| formula | space group | case | functional | volume per atom [Å³/atom] | measured |
|---|---|---|---|---|---|
| LaMnNi3Pd | P63/mmc | - | DFT (r2SCAN) | 15.7 | - |
| ZrTiSi | Pnma | - | DFT (r2SCAN) | 17.8 | - |
| BeLiSb | P63mc | - | DFT (r2SCAN) | 17.0 | volume 16.78 Å³/atom (diffraction) |
| ordered Cs0.5Na0.5CuSe2 | P-421m | - | r2SCAN+rVV10 | 25.9 | - |
| In5La3Pd | P-62m | - | DFT (r2SCAN) | 27.0 | - |
| LiC2 | P6/mmm | - | DFT (PBE) | 6.8 | - |
| CuCdFe4O8 | Cm | - | r2SCAN+U | 11.3 | - |
| CsInCl4 | P42/nmc | - | optB86b-vdW | 36.8 | - |
| RbKCu2F6 | I422 | - | DFT (r2SCAN) | 13.7 | - |
| mercuric bromide | P42/mnm | - | DFT (r2SCAN) | 34.1 | HgBr2 (Cmc21): volume 32.73 Å³/atom (diffraction) |
| BeHfN2 | I-42d | - | r2SCAN+rVV10 | 9.9 | - |
| BIn3N4 | P-43m | - | DFT (PBEsol) | 12.4 | - |
| O20P3Pb2V5 | P1 | - | r2SCAN+U | 12.4 | - |
| F6FeLiZn | P-421m | - | r2SCAN+U | 11.1 | - |
| Cu2GaTe3 | Imm2 | - | r2SCAN+rVV10 | 26.0 | - |
| rock-salt scandium nitride | Fm-3m | (001) in-plane biaxial strain of +2.25% | PW91 | 11.9 | unstrained ScN (Fm-3m): volume 11.46 Å³/atom (diffraction) |